Simulation summary

At the DFT (PBEsol) level, rhombohedral SrAg2Ga (space group #166) ([1-100] axis strained uniaxially by -0.8%) shows a frequency of the lowest Γ-point optical mode (negative values denote imaginary frequencies) of 47.21 cm⁻¹.
According to DFT (r2SCAN), cubic Hf6In2S (space group #225) has an energy above the convex hull of 55 meV per atom, an E_coh of 5.59 eV atom⁻¹, a density ρ of 11.45 g cm⁻³ and a formation enthalpy with spin-orbit coupling of -0.486 eV atom⁻¹.
At the r²SCAN + spin-orbit coupling level, monoclinic PdP2 (space group #15) (remark: The undoped crystal's own electrons and holes change the coefficient by 10 μV/K or more up to 10¹⁸ per cm³ at 600 K and up to 10¹⁹ at 900 K, and the second set's often at heavier doping and lower temperature too. Those values, of which some even have their sign reversed, hang on the gap, and on giving electrons and holes the same relaxation time. r2SCAN usually makes a gap too narrow. HSE06 gives these bands a gap of 0.99 eV) shows a S_undoped(300 K) of -511 μV K⁻¹, a S_undoped(600 K) of -228 μV K⁻¹ and a S_undoped(900 K) of -136 μV K⁻¹.
According to DFT (PBEsol), rhombohedral BaLa2HfO6 (space group #146) has a static relative permittivity of 19.7.
According to DFT (r2SCAN), orthorhombic ZrB3 (space group #51) has a computed VBM–CBM gap of 0.00 eV.
According to DFT-LDA, a sheet of ZrSnSe4 (+1% biaxial strain in its plane) has a density of electronic states g(E) within roughly 0.2 eV on either side of the Fermi level of 0.243 states/eV per atom.
According to DFT (r2SCAN), orthorhombic IrCu4Zn3 (space group #71) has an Ir 5d electron count per atom (filled states) of 8.6, an occupied Ir 5d band center relative to the Fermi level of -2.62 eV, a Cu 3d electron count per atom (filled states) of 9.8, an occupied Cu 3d band center relative to the Fermi level of -3.11 eV, a Zn 3d electron count per atom (filled states) of 10 and an occupied Zn 3d band center relative to the Fermi level of -7.54 eV.
At the B3LYP level, orthorhombic YAlO3 (space group #62) shows an E_form of -3.66 eV atom⁻¹. Experimentally, YAlO3 (Pnma) has a formation enthalpy of -1813.4 kJ/mol (perovskite, 298 K).
At the r²SCAN+rVV10 level, monoclinic CsPbHgCl5 (space group #15) shows a computed VBM–CBM gap of 2.56 eV.
At the DFT (r2SCAN) level, rhombohedral In3(BF4)2 (space group #166) shows a shortest B–F distance of 1.40 angstrom and a shortest In–F distance of 2.78 angstrom.
According to r²SCAN+rVV10 with HSE06 band edges, a niobium interstitial in cubic Au3NbTe4 (space group #215) has a zero-phonon transition energy for hole capture by the q = 0 defect of 0.94 eV, a relaxation energy for hole capture in charge state 0 of 0.06 eV, a PL peak position for radiative hole capture by the 0 charge state of 0.87 eV and a luminescence band width at 300 K for capture of a hole by the defect with charge 0 of 0.14 eV.
At the DFT (r2SCAN) level, tetragonal BaMnGe (space group #129) ((100)-plane biaxial strain: -1%) shows a density of electronic states g(E) within roughly 0.2 eV on either side of the Fermi level of 0.557 states/eV per atom, a spin polarisation near the Fermi level of 4.17 %, a largest local spin magnetic moment μ_spin of 4.144 μ_B, an E_strain of 0.993 meV per atom and an avg. in-plane stress (+ = tension) of -0.541 GPa. When unstrained BaMnGe (P4/nmm) is measured, the ordered moment is 3.7 μB (powder, for Mn, neutron diffraction).
At the SCAN level, cubic Hf3Sn (space group #221) shows a density of electronic states g(E) within roughly 0.2 eV on either side of the Fermi level of 0.844 states/eV per atom and a mean Fermi speed of 3.319 10⁵ m/s.
At the DFT (r2SCAN) level, rhombohedral Sr6Ga5N (space group #167) shows a shortest Sr–N distance of 2.59 angstrom and a minimum Ga–Ga interatomic distance of 2.70 angstrom.
According to DFT (r2SCAN), monoclinic LiEu2Fe2N3 (space group #15) has a magnetic moment of 1.75 Bohr magnetons per atom.
According to r²SCAN+rVV10 with HSE06 band edges, P-3m1 BaMg2Bi2(0001) on Fm-3m SrCl2(111) has a VBM of BaMg2Bi2 relative to SrCl2 of 4.66 eV and a CBM of BaMg2Bi2 relative to SrCl2 of -1.42 eV.
At the DFT (r2SCAN) level, hexagonal BaCuZn (space group #187) shows a density of states at the Fermi level of 0.64 per eV per atom.
At the r²SCANh level, monoclinic Sr7MgNb16O32 (space group #8) shows an E_form of -2.87 eV atom⁻¹.
At the DFT (r2SCAN) level, LaNb2Ni9 (space group R-3m) shows a minimum Ni–Ni interatomic distance of 2.35 angstrom, a shortest Nb–Ni distance of 2.76 angstrom and a shortest La–Ni distance of 2.79 angstrom.
At the DFT (PBEsol) level, orthorhombic ordered Hf0.75Zr0.25Ru (space group #47) shows a density of electronic states g(E) within roughly 0.4 eV on either side of the Fermi level of 0.304 states/eV per atom.
According to DFT (r2SCAN), orthorhombic La4RuSn3 (space group #25) has a magnetic moment of 0.10 Bohr magnetons per atom.
At the DFT (r2SCAN) level, cubic TbGa3 (space group #221) shows a density of states at the Fermi level of 0.42 per eV per atom.
At the DFT (r2SCAN) level, cubic YHf3N3 (space group #214) shows an E_form of -1.62 eV atom⁻¹.
According to DFT (r2SCAN), Ta4GaC2 (space group Cmcm) has a DOS(EF) (with SOC) of 0.35 per eV per atom.
According to DFT (r2SCAN), the Mössbauer signal from 193Ir nuclei in monoclinic Rb2KIrF6 (space group #12) has an Ir isomer shift relative to Ir metal of -3.06 mm/s.
At the DFT (r2SCAN) level, hexagonal TiRhIn (space group #189) shows an In 5p electron count per atom (filled states) of 2.4 and an occupied In 5p band center relative to the Fermi level of -3.02 eV.
According to DFT (r2SCAN), LaMg3Ir (space group P21/m) has a σ_abs/V for a small spherical nanoparticle in water at λ = 400–700 nm of 20 μm²/μm³ and a σ_abs/V for a small spherical nanoparticle in water at λ = 700–1350 nm of 4.6 μm²/μm³.
At the DFT (r2SCAN) level, monoclinic Hf2Zr3Ni2 (space group #12) shows a plasma energy of 2.67 eV, a Fermi velocity vF (rms) of 2.36 ×10⁵ m/s, a product of electrical resistivity ρ and carrier mean free path λ of 17.4 ×10⁻¹⁶ Ω m², a minimum plasma frequency of 2.38 eV, a largest intraband plasma frequency of 2.98 eV and a ρλ product along the best axis of 15.2 ×10⁻¹⁶ Ω m².
According to DFT (r2SCAN), Rb4RhO5 (space group I4) has a mh* (ab plane) of 47 m₀.
At the r²SCAN with HSE06 band edges level, a fluorine dopant on a sulfur site in triclinic Lu5GaS9 (space group #2) (atomic position 2i: 0.09, 0.98, 0.81) shows a (0/+1) donor level above the valence band of 2.71 eV and a donor ionization energy (0/+1) of 0.05 eV.
At the DFT (r2SCAN) level, ScSbTe3 (space group Fddd) (temperature: 300) shows a lattice thermal conductivity κL in the c direction at 300 K from the phonon BTE with the r2SCAN functional of 1.08 W/mK.
At the r²SCAN+U level, LiBa4Pu3O12 (space group C2/m) shows a mean Bader atomic volume of lithium of 3.8 Å³, a mean Bader atomic volume of barium of 24.0 Å³, a mean Bader atomic volume of plutonium of 14.3 Å³ and a mean Bader atomic volume of oxygen of 15.1 Å³.